Simulation summary

Formula, Symmetry, Case, Theory, Remark, Result, experimental value
tetragonal LaIrPdGe2, "P4/nmm, No. 129", -, r2SCAN meta-GGA, -, bulk elastic modulus 138 GPa, -
indium monotelluride-II, -, [111] axis strained uniaxially by -2%, CHGNet 0.3.0 (machine-learned potential), -, cell volume per atom 31.1 Å^3/atom, unstrained InTe (Fm-3m): volume = 29.22 Å³/atom (diffraction)
tetragonal MnPt2Zn, "I4/mmm, No. 139", -, r2SCAN meta-GGA, -, interband ε2 at 0.5 eV 17; interband ε2 at 0.75 eV 21; interband ε2 at 1 eV 51; interband ε2 at 1.25 eV 52; interband ε2 at 1.5 eV 36; interband ε2 at 2 eV 28, -
Sr3U2PuN6, C2/m, -, r2SCAN meta-GGA, -, computed Eg^SOC 0.00 eV, -
triclinic ZnSnP2O7, "P-1, No. 2", -, r2SCAN meta-GGA, -, computed VBM–CBM gap 3.76 eV, -
triclinic Zn6O5, "P-1, No. 2", -, r2SCAN meta-GGA, -, E_f -1.40 eV atom⁻¹, -
ZnIrAsO6, P-31c, -, r2SCAN meta-GGA, without LO-TO splitting, highest Γ-point phonon frequency 710 cm⁻¹, -
monoclinic Rb3Sm2ErS6, "C2/m, No. 12", -, HSE06 hybrid DFT, 4f levels left out, computed minimum direct energy gap 3.52 eV, -